formula; space group; system; method; theoretical band gap E_g [eV]; lab value
PtZn₂; Pnma; -; r²SCAN; 0.00; -
C₂₄H₅₆BiI₉N₄; P1̄; under uniaxial strain of -1.5% in the [010] direction; HSE06; 2.92; unstrained C24H56BiI9N4 (P-1): optical gap = 1.58 eV (absorption onset)
C12H16N2O5S; P-1; -; r²SCAN+rVV10; 3.59; -
Cs₃Ag₂CoCl₉; P3̄m1; -; r²SCAN+U+rVV10; 0.00; -
BIBO; Pca2₁; -; HSE06 with spin-orbit coupling; 4.29; BiB3O6 (C2): band gap = 4.55 eV (single crystal)
TlAlTiSiO₆; I4₁/a; -; r²SCAN+U; 4.73; -
LiMnAs; F-43m; -; HSE06; 1.67; -
CaPtZnAl₂; I4mm; -; PBEsol; 0.00; -
cubic perovskite barium bismuth oxide; -; -; MN12-SX; 0.00; -
ZnSc₂SnN₄; I4̄; same cell size and shape as ZnAl₂SnN₄; r²SCAN; 3.01; -
La₂Ir₃Ge; R3̄m; -; HSE06; 0.00; -
Pu2TcN3; Immm; -; HSE06; 0.00; -
potassium dioxodithiomolybdate; C2/c; -; HSE06; 2.79; -
ScMg₃Ni₄; P4/mmm; -; r²SCAN; 0.00; -
Ti₂Cr; I4/mmm; -1.5% (001) biaxial strain; r²SCAN; 0.00; -
Sr₇Ca₂Al₃O₁₂F₃; P1; -; HSE06; 6.03; -
Ga2Se3; P61; +1% biaxial strain in the (10-10) plane, other dimensions held; HSE06; 1.91; unstrained Ga2Se3 (β, Cc): band gap = 2.04 eV (77 K, indirect, electroabsorption)
Sn₃Zn₃Se₅Te; P4mm; -; HSE06; 0.00; -
HgGa₂Se₂S₂; C2; -; HSE06; 2.19; -
K₃GeTe₃; C2/c; -; r²SCAN+rVV10; 1.46; -
La₂AuZn₃; Pmm2; -; HSE06; 0.00; -
Tl₂HgCl₃F; Immm; -; r²SCAN+rVV10; 1.88; -
V2Ni7; C2/m; on the lattice of Ta2Ni7; LAK; 0.00; -
Na₃WH₈; I4̄2m; -; HSE06; 2.61; -
C₁₄H₆Mn₂O₆; P1̄; at a pressure of 6 GPa; r²SCAN+rVV10; 2.73; -
MnPt₄Fe₂Co₃; P2/m; -; PBEsol+DMFT; 0.00; -
Mg₁₀Ni₅Sc₄O₂₁; C2/m; -; HSE06; 5.27; -
chalcopyrite CuGaTe2; I-42d; +3% uniaxial strain along [100], other dimensions held; PBE0; 1.76; unstrained CuGaTe2 (chalcopyrite, I-42d): band gap = 1.2 eV (300 K)
InAl₃As₂Sb₂; R3m; +3% (0001) biaxial strain; HSE06; 0.94; -
Pt₅GeSi; P4/mmm; -; HSE06; 0.00; -
AsSeBr; P21/m; -; rVV10; 0.92; -
UTeI; Pmmn; -; HSE06; 1.48; -